formula, space group, case, theory, result, observed
cubic RuPt3, Pm-3m, -, DFT-PBEsol, lowest optical phonon at the zone centre (negative if imaginary) 132.0 cm⁻¹; electron-phonon coupling constant λ 0.435; electrons' mean free path at 300 K 5.050 nm, -
LaScAs, P4/nmm, -, MACE-MPA-0 (machine-learned potential), lowest optical phonon at the zone centre (negative if imaginary) 61.56 cm⁻¹, -
rhombohedral Al5N2P3, R3m, uniaxial strain ε = -2.4% along [11-20], DFT-r2SCAN, lowest optical phonon at the zone centre (negative if imaginary) 77.07 cm⁻¹, -
TiSiO4, Pmc21, -, MACE-MPA-0+D3(BJ) (machine-learned potential), lowest optical phonon at the zone centre (negative if imaginary) 96.28 cm⁻¹, -
rhombohedral Sn2HfSiO6, R3, (0001)-plane biaxial strain: -1%, r2SCAN+rVV10, lowest optical phonon at the zone centre (negative if imaginary) 119.1 cm⁻¹, -
trigonal TaWN, P3m1, -, PET-OMAD-S (machine-learned potential), lowest optical phonon at the zone centre (negative if imaginary) 79.02 cm⁻¹, -
tetragonal Ag2ZnBr4, I-4, -, HISS+SOC, lowest optical phonon at the zone centre (negative if imaginary) 28.67 cm⁻¹, -
GeSe2, I-42d, +3% biaxial strain in the (110) plane, DFT-r2SCAN, lowest optical phonon at the zone centre (negative if imaginary) 52.64 cm⁻¹; mean electronic relative permittivity 6.411; long-wavelength refractive index (mean over directions) 2.532, "unstrained GeSe2 (phase not stated): refractive index 2.65 (at 589 nm, least principal value)"
orthorhombic Ag2HgGeSe2Te2, Fmm2, uniaxial strain ε = +1.5% along [100], PET-MAD-S 1.6 (machine-learned potential), lowest optical phonon at the zone centre (negative if imaginary) 17.21 cm⁻¹, -
CoPdCu2N, P4/mmm, -1.5% biaxial strain in the (001) plane, DFT-r2SCAN, lowest optical phonon at the zone centre (negative if imaginary) 132.4 cm⁻¹, -
trigonal Sc3As2S, P-3m1, (0001)-plane biaxial strain: +2.4%, DFT-HSE06, lowest optical phonon at the zone centre (negative if imaginary) 113.4 cm⁻¹, -
orthorhombic Cd3STe2, Imm2, -, DFT-PBEsol, lowest optical phonon at the zone centre (negative if imaginary) 35.10 cm⁻¹, -
Hg3CdSe2Te2, R3m, -, PET-MAD-S 1.6 (machine-learned potential), lowest optical phonon at the zone centre (negative if imaginary) 16.11 cm⁻¹, -
NiLuZn, P-62m, -, DFT-r2SCAN, lowest optical phonon at the zone centre (negative if imaginary) 57.63 cm⁻¹, -
tetragonal BaFe2C2, I4/mmm, (001)-plane biaxial strain: +1.5%, DFT-r2SCAN, lowest optical phonon at the zone centre (negative if imaginary) 87.69 cm⁻¹, -
tetragonal Pd5InGe, P4/mmm, -, MACE-MPA-0 (machine-learned potential), lowest optical phonon at the zone centre (negative if imaginary) 80.43 cm⁻¹, -
YAP (yttrium monoaluminate), -, "biaxially strained by -2.4% in the (001) plane, cell otherwise fixed", DFT-r2SCAN, lowest optical phonon at the zone centre (negative if imaginary) 138.4 cm⁻¹; mean electronic relative permittivity 3.866; long-wavelength refractive index (mean over directions) 1.966, "unstrained YAlO3 (Pnma): refractive index 1.95 (single crystal, at 370 nm, Ce-activated); unstrained YAlO3 (orthorhombic distorted perovskite (Pbnm), Pnma): electronic permittivity 3.677 (single crystal, along a, 300 K, spectroscopic ellipsometry)"
orthorhombic Fe2BiSbO8, Immm, uniaxial strain ε = +2.4% along [100], SevenNet-0 (machine-learned potential), lowest optical phonon at the zone centre (negative if imaginary) 68.23 cm⁻¹, -
cubic Sn6SiO8, F-43m, -, DFT (LDA), lowest optical phonon at the zone centre (negative if imaginary) -43.18 cm⁻¹, -
tetragonal CsRbH2, P4/mmm, (110)-plane biaxial strain: +1.2%, DFT-PBEsol, lowest optical phonon at the zone centre (negative if imaginary) 24.27 cm⁻¹; mean electronic relative permittivity 3.683; long-wavelength refractive index (mean over directions) 1.919, -
cubic Cs2ZnGeCl6, Fm-3m, -, HISS, lowest optical phonon at the zone centre (negative if imaginary) -70.85 cm⁻¹, -
HfNb, Fd-3m, -, DFT-PBEsol, lowest optical phonon at the zone centre (negative if imaginary) 68.31 cm⁻¹, -
orthorhombic In5Sb3Se3, Pmm2, -, PET-OMat-S (machine-learned potential), lowest optical phonon at the zone centre (negative if imaginary) 24.68 cm⁻¹, -
trigonal Sn7Ge3PbSi, P3m1, P = 4.5 GPa, DFT-PBEsol, lowest optical phonon at the zone centre (negative if imaginary) 20.64 cm⁻¹, -